Computed values

crystal, symmetry, case, method, remark, result, measured
Cd1 Hg1 S1 Se1, R3m, -, mBJ, -, calculated band gap 0.89 eV, -
ceria (CeO₂), Fm3̄m, -, r²SCAN, doubtful, mean electron mass 3.27 m_e, -
Pd6 Sb1 Te2, I4mm, -, r²SCAN, -, energy of formation -0.37 eV/atom, -
rock salt ZrN, Fm3̄m, at 10 gigapascals, r²SCAN, -, phonon-limited resistivity at 300 K 12.4 μΩ cm, "ZrN (fcc, Fm-3m) at ambient pressure: resistivity = 21 μΩ cm"
Be1 Mo1 O4, P3₁21, -, r²SCAN, -, hole self-trapping energy 0.48 eV; depth of the self-trapped hole's level 1.40 eV, -
Na3 Nb1 Se4, I4̄3m, -, r2SCAN+rVV10, -, energy of formation -1.13 eV/atom, -
Ag1 Br6 Cs2 Lu1, Fm3̄m, -, r2SCAN+rVV10, -, energy of formation -1.80 eV/atom, -
Cs1 O3 V1, Pbcm, -, r2SCAN+rVV10, -, bulk modulus 30 GPa, "bulk modulus = 62.9 GPa (single crystal, linear P-V fit, diamond-anvil single-crystal XRD)"
rock-salt LaP, Fm-3m, at 4 GPa, PBEsol, -, Poisson's ratio (Hill average) 0.276; longitudinal speed of sound in a polycrystal 5.351 km/s; transverse speed of sound in a polycrystal 2.978 km/s; elastic Debye temperature 335.6 K, -
H1 O1 Rb1, Ima2, -, r²SCAN, -, density 3.80 g/cm³; energy above competing phases 32 meV/atom; cohesive energy 3.35 eV/atom, H1 O1 Rb1 (orthorhombic): density = 3.2 g/cm³ (298 K)
Sc4Co7Ge6, Im-3m, -, r²SCAN, -, density 7.18 g/cm³; energy above competing phases -34 meV/atom; cohesive energy 4.80 eV/atom; states at Fermi level 0.30 per eV per atom, -
Ag1 Cl4 Hg1, P2₁/c, -, r2SCAN+rVV10, -, states at Fermi level 0.193 per eV per atom, -
YAgSn2Se4, Cmmm, -, r²SCAN, -, density 6.04 g/cm³; energy above competing phases 51 meV/atom; cohesive energy 3.85 eV/atom; states at Fermi level 0.00 per eV per atom, -
half-Heusler TiCoSb, -, at 2 gigapascals, PET-OMAD-S (machine-learned potential), -, lowest optical phonon at the zone centre (negative if imaginary) 237.3 cm⁻¹; mean lattice thermal conductivity at 300 K 19.28 W/(m K); mean lattice thermal conductivity at 300 K with a single isotope of each element 19.65 W/(m K), "TiCoSb (F-43m) at ambient pressure: thermal conductivity = 19 W/(m K) (polycrystal, 295 K)"
Br6 In2 Zr1, I4/m, -, HSE06, -, calculated band gap 2.98 eV, -
(H₃O)Cs₂HSeO₄(SeO₄)·H₂O, P1, -, r²SCAN, -, density 2.59 g/cm³; energy above competing phases 19 meV/atom; cohesive energy 3.58 eV/atom, -